Simulation summary

According to HSE06, BaNb2O4 (space group #57) has a theoretical band gap of 1.5 eV. According to HSE06, EuSnSbO6 (space group P312) has a theoretical band gap of 3.3 eV. According to WC, Mo3Co2NiSi3 (space group #156) (+1% strain applied along the [1-100] axis) has a theoretical band gap of 0.0 eV. At the HSE06 level, Rb2LaMg3F12 (space group #166) shows a theoretical band gap of 0.2 eV. At the r2SCANh level, delafossite CuAlO2 (space group R-3m) shows a theoretical band gap of 3.2 eV. At the HSE06 level, SrSb3Se6 (space group #11) shows a theoretical band gap of 0.0 eV. At the HSEsol+SOC level, MoRu3 (space group #194) shows a theoretical band gap of 0.0 eV. At the HSE06 level, TlPuSe2 (space group #166) shows a theoretical band gap of 1.9 eV. According to revTPSS, K3ScCl6 (space group R-3) (+0.8% uniaxial strain along [0001]) has a theoretical band gap of 4.5 eV. At the LDA level, Pt2Au3 (space group R-3m) (+2% biaxial strain in the (0001) plane) shows a theoretical band gap of 0.0 eV. According to HISS, CdRhNiHg (space group #216) has a theoretical band gap of 0.0 eV. According to HSE06, ordered SrTe0.5Se0.5 (space group #166) has a theoretical band gap of 2.5 eV. In the lab, CrCl3 (R-3) shows an optical gap of 1.76 eV (single crystal, low-temperature absorbance). At the MS2 level, rhombohedral CrCl3 (space group R-3) shows a theoretical band gap of 2.8 eV. At the r²SCAN level, Ta6NbFe5 (space group #71) shows a theoretical band gap of 0.0 eV. According to HISS+SOC, Ca5Ag (101) (space group #123) (11.0 Å thick) has a theoretical band gap of 0.0 eV. At the HSE06 level, ScZrV2O6 (space group #1) shows a theoretical band gap of 1.7 eV.